First-principles data

When NaLi2Cu2P2 (P63mc) is calculated with r2SCAN, for the best-conducting or the mean polarisation, the photon energy at which the imaginary part of the interband dielectric function reaches 1 (highest-conductivity polarization or polarization average) is 0.43 eV and the first plasmon energy Ep (best-conducting or mean polarisation) is 1.83 eV. We ran r2SCAN on SrRu2B2 (No. 70) and found that its formation enthalpy is -0.35 eV/atom. When Pt2Ga3 (No. 164) (on the lattice of Pt2Al3) is calculated with r2SCAN, the D(E) averaged from about 0.2 eV below to about 0.2 eV above EF is 0.217 states/eV per atom, the ħω_p (directional average) is 5.591 eV, the in-plane Drude plasma frequency is 6.168 eV, the Drude plasma frequency for light polarized along c is 4.203 eV, the direction-averaged ρλ is 15.28 10⁻¹⁶ Ω m² and the in-plane ρλ product is 12.79 10⁻¹⁶ Ω m². We ran HSE06+D3 on HgAl2Te4 (I-4) and found that its calculated energy gap is 1.83 eV. We ran PBE+D3(BJ) on an atomically thin sheet of ZrSnS2Se2 (No. 10) (1 layer) and found that its cleavage energy Ecl is 0.37 J m-2. We ran r2SCAN on U2AsP (No. 166) and found that its calculated density is 9.98 g cm⁻³, its signed distance to the hull of all other phases (positive above) is 2 meV/atom, its cohesive energy Ec is 5.57 eV/atom and its DOS(EF) is 0.56 per eV per atom. When BeBrCl (No. 65) is calculated with r2SCAN+rVV10, the formation enthalpy is -1.42 eV/atom. We ran LDA on ScAlN2 (No. 123) (+2.4% uniaxial strain along [110]) and found that its atomic volume is 9.8 Å3/atom. When a sheet of Hf4SSeTe6 (on the lattice of Mo4SSeTe6) is calculated with PBE+D3(BJ) (remark: doubtful), the electron work function is 4.46 eV. We ran r2SCAN on Sc2Fe2Ge2C (No. 12) and found that its degree of current spin polarization (negative when minority-spin dominated) is 0.0 %, its minimum plasma frequency over all directions is 1.86 eV, its highest Drude plasma frequency along any direction is 3.05 eV, its resistivity–mean free path product is 26.2 10⁻¹⁶ Ω m², its (ρλ)_min (best transport axis) is 18.3 10⁻¹⁶ Ω m² and its ρ × λ (worst-case axis) is 43.3 10⁻¹⁶ Ω m². We ran r2SCAN+rVV10 on CsCaSb (No. 194) and found that its calculated density is 3.63 g cm⁻³, its signed distance to the hull of all other phases (positive above) is 236 meV/atom and its cohesive energy Ec is 2.72 eV/atom. When A15 V3As (Pm-3n) is calculated with PBEsol, the calculated density is 7.399 g cm⁻³, the average nearest-neighbour interatomic distance is 2.407 angstrom, the unit-cell edge length a is 4.676 angstrom and the mean distance between the arsenic site and the 12 closest atoms is 2.614 angstrom. Experiment gives it a = 4.75 Å (powder). When La2Ru4BP3 (No. 99) is calculated with r2SCAN, the logarithmic average phonon frequency ω_log in r2SCAN is 17.4 meV, the r2SCAN London penetration depth λL in the clean limit is 71 nm, the coherence length ξ of the defect-free superconductor calculated with the r2SCAN functional is 261 nm, the r2SCAN superconducting gap anisotropy on the Fermi surface is 65 % and the λep⟨(ħω)²⟩ with the r²SCAN functional is 327 meV². We ran DD-r2SCANH with spin-orbit coupling on Rb2TiNF3 (No. 44) and found that its calculated energy gap is 5.99 eV. We ran PBEsol on Be2C (No. 225) (+3% biaxial strain in the (001) plane) and found that its lowest optical phonon frequency at Γ (imaginary shown as negative) is 576.6 1/cm, its isotropic average of the lattice thermal conductivity tensor at 300 K is 76.40 W m⁻¹ K⁻¹, its phonon thermal conductivity κph in the plane normal to c at 300 K is 78.62 W m⁻¹ K⁻¹, its phonon thermal conductivity along the c-axis at 300 K is 71.95 W m⁻¹ K⁻¹ and its lattice thermal conductivity (κxx + κyy + κzz)/3 at 300 K with one isotope per element is 77.03 W m⁻¹ K⁻¹. Experimentally, unstrained Be2C (CaF2 type, Fm-3m) has a thermal conductivity of 21 W/(m K). Experimentally, unstrained Be2C (cubic, Fm-3m) has a thermal conductivity of 20.9 W/(m K). When SnGe3O4 (No. 6) is calculated with rev-vdW-DF2, the calculated direct gap Eg,dir is 1.664 eV. We ran HSE06 on FeOF (Pmn21) and found that its calculated energy gap is 3.91 eV. We ran PBE on U2GeN2 (No. 139) and found that its atomic volume is 16.8 Å3/atom. We ran r2SCAN on CaSiN2 (No. 19) and found that its calculated density is 3.35 g cm⁻³, its signed distance to the hull of all other phases (positive above) is 16 meV/atom and its cohesive energy Ec is 5.51 eV/atom. When cubic ReO3 (Pm-3m) (+2.4% biaxial strain in the (001) plane) is calculated with PBE, the calculated energy gap is 0.00 eV. In the lab, unstrained ReO3 (Pm-3m) shows a band gap of 0 eV (metallic, no gap). When an atomically thin sheet of 1T-HfSe2 (2 layers) is calculated with PBE+D3(BJ), the cleavage energy Ecl is 0.45 J m-2. We ran r2SCAN+rVV10 on Li2Ba6Cd2S9 (No. 164) and found that its calculated density is 4.20 g cm⁻³, its signed distance to the hull of all other phases (positive above) is 84 meV/atom and its cohesive energy Ec is 4.36 eV/atom. When NaMn2AsSe (No. 107) is calculated with r2SCAN, the calculated density is 4.19 g cm⁻³ and the cohesive energy Ec is 3.36 eV/atom. When K2MnCl4 (Cmce) is calculated with r2SCAN+U+rVV10, the formation enthalpy is -2.00 eV/atom.